Computed values

- Li8HfO6 (R-3), +1.5% biaxial strain in the (0001) plane: DFT-PBEsol computed E_gap 5.40 eV
- MnNi6BeTe (Amm2): DFT-HSE06 computed E_gap 0.00 eV
- wurtzite ZnO (P63mc): PBE0@PBE computed E_gap 3.29 eV [experiment: band gap 3.37 eV (wurtzite)]
- Bi8Se9 (R-3m, #166): DFT-HSE06 computed E_gap 0.00 eV
- B2S2Te (P-3m1, #164): PBE+D3(BJ) computed E_gap 0.00 eV
- K2Na2BaP2 (R-3m, #166): DFT-HSE06 computed E_gap 1.53 eV
- SrCaPb (Pnma, #62): DFT-HSE06 computed E_gap 0.00 eV
- wurtzite gallium nitride (P63mc, #186), under 8 GPa pressure: HSE06@PBE computed E_gap 3.53 eV [experiment: GaN (wurtzite, P63mc) at ambient pressure: band gap 3.4 eV (optical)]
- AgBiSnSe3 (R3m, #160): HSEsol computed E_gap 0.33 eV
- B2 WMo (Pm-3m): optB86b-vdW computed E_gap 0.00 eV
- TaNbSi2 (P-6m2): DFT-PBE computed E_gap 0.00 eV
- BaMg2Sb2 (P-3m1, #164): DFT-HSE06 computed E_gap 1.38 eV